At the AM05 level, hexagonal Hg₃AsS₄Br (space group P6₃mc) shows an atomic volume of 26.8 Å³ per atom.
According to r2SCAN meta-GGA, trigonal In₂PAs (space group P3m1) has an atomic volume of 27.1 Å³ per atom.
According to PET-OMAD-S (machine-learned potential), ZrLiSi (space group P-6m2) has an atomic volume of 15.7 Å³ per atom.
At the r2SCAN+rVV10 level, rhombohedral PaOI (space group R3̄m) shows an atomic volume of 24.6 Å³ per atom.
At the PET-OMat-S+D3(BJ) (machine-learned potential) level, C4H3BrN2 (space group P21/c) (at 2 GPa) shows an atomic volume of 10.8 Å³ per atom. In experiments on C4H3BrN2 (P21/c) at ambient pressure, the volume is 12.61 Å³/atom (193 K, diffraction).
At the PET-OMat-S (machine-learned potential) level, cubic TaPtGa (space group F4̄3m) shows an atomic volume of 18.6 Å³ per atom.
At the revTPSS level, tetragonal Zr₂Ag (space group I4/mmm) shows an atomic volume of 20.8 Å³ per atom. Measurements on Zr2Ag (I4/mmm) find a volume of 21.08 Å³/atom (diffraction).
At the EAM (force field) level, orthorhombic Ni₅AuAg₂ (space group Fmm2) shows an atomic volume of 13.6 Å³ per atom.
At the r2SCAN meta-GGA level, monoclinic Sc₄Nb₂C₃Bi₃ (space group C2/c) shows an atomic volume of 17.9 Å³ per atom.
At the SevenNet-0 (machine-learned potential) level, ZrNb2Al4 (space group I4/mmm) shows an atomic volume of 18.0 Å³ per atom.
According to r2SCAN+D3(BJ), monoclinic Ta₂HfSnSe₈ (space group C2/m) has an atomic volume of 24.7 Å³ per atom.
According to r2SCAN meta-GGA, hexagonal Ti₄GeSiC₂ (space group P6̄m2) has an atomic volume of 13.1 Å³ per atom.
At the r2SCAN meta-GGA level, rhombohedral Ta₆Mo (space group R3̄m) shows an atomic volume of 17.6 Å³ per atom.
At the r2SCAN meta-GGA level, orthorhombic Y₂Fe₃CoGe₄ (space group C222) shows an atomic volume of 16.5 Å³ per atom.
At the r2SCAN+U level, triclinic Li₅Cu₆(P₂O₇)₄ (space group P1̄) shows an atomic volume of 10.7 Å³ per atom.
According to r2SCAN meta-GGA, Sr3CaS4 (space group Cmmm) has an atomic volume of 26.6 Å³ per atom.
At the r2SCAN meta-GGA level, monoclinic W₁₄Os₃Ir₁₅ (space group Pm) shows an atomic volume of 14.8 Å³ per atom.
At the DFT (PBEsol) level, LaCoZnGa2 (space group I-4m2) shows an atomic volume of 18.0 Å³ per atom.
At the EAM (force field) level, bcc Pd shows an atomic volume of 15.2 Å³ per atom. In experiments on Pd (Fm-3m), the volume is 14.75 Å³/atom (diffraction).
According to BEEF-vdW, tetragonal Li₂InI₃ (space group P4̄m2) (under an applied pressure of 4 GPa) has an atomic volume of 30.0 Å³ per atom.
According to DFT (PBEsol), WN2 (space group P-6m2) has an atomic volume of 9.4 Å³ per atom. Experimentally, WN2 (R-3m) has a volume of 13.18 Å³/atom (diffraction).
At the PET-OMat-S (machine-learned potential) level, orthorhombic Hf₃TiTa₄Si₄ (space group Amm2) (uniaxial strain ε = -2% along [010]) shows an atomic volume of 17.4 Å³ per atom.
According to r2SCAN meta-GGA, monoclinic LaRhGa₂ (space group P2₁/m) has an atomic volume of 20.1 Å³ per atom.
According to r2SCAN meta-GGA, monoclinic Pd₈Au₂Sn (space group C2/m) has an atomic volume of 15.7 Å³ per atom.